Within r2SCAN+U, CrVO(PO<sub>4</sub>) [No. 15] is found to have a volume of 11.0 Å³/atom.
CuCdF<sub>4</sub> [No. 140] was studied in DFT-PBE, where its volume equals 12.9 Å³/atom. Measurements on it find a volume of 12.21 Å³/atom (293 K, diffraction).
Within DFT-r2SCAN, WReC [No. 194] (NSP calculation) is found to have a volume of 11.9 Å³/atom.
rock-salt PbTe [Fm-3m] was studied in GFN1-xTB (tight binding), where its volume equals 30.1 Å³/atom. In the lab, it shows a volume of 33.90 Å³/atom (diffraction).
Ag<sub>5</sub>Pb<sub>2</sub>O<sub>6</sub> [No. 164] was studied in DFT-r2SCAN, where its volume equals 17.6 Å³/atom. In the lab, Ag5Pb2O6 (P-31m) shows a volume of 15.03 Å³/atom (diffraction).
MnFe3O8 [C2/m] was studied in DFT-r2SCAN, where its volume equals 9.4 Å³/atom.
Within DFT-PBE, MoWN<sub>2</sub> [No. 164] (3:3 superlattice) is found to have a volume of 10.1 Å³/atom.
CuBF<sub>5</sub> [No. 4] was studied in DFT-r2SCAN, where its volume equals 13.9 Å³/atom.
AlTaO<sub>4</sub> [No. 13] was studied in MACE-MPA-0+D3(BJ) (machine-learned potential), where its volume equals 10.2 Å³/atom. When AlTaO4 (C2/m) is measured, the volume is 11.73 Å³/atom (diffraction).
Within GFN1-xTB (tight binding), GeSi<sub>7</sub>C<sub>7</sub>Sn [No. 156] (-1% axial strain in the [0001] direction) is found to have a volume of 12.5 Å³/atom.
IrSe<sub>2</sub> [No. 136] was studied in DFT-r2SCAN, where its volume equals 20.8 Å³/atom. As measured, IrSe2 (Pnma) has a volume of 19.35 Å³/atom (diffraction).
Sr<sub>2</sub>Mn<sub>2</sub>SbAs<sub>3</sub> [No. 44] was studied in r2SCAN+rVV10, where its volume equals 24.1 Å³/atom.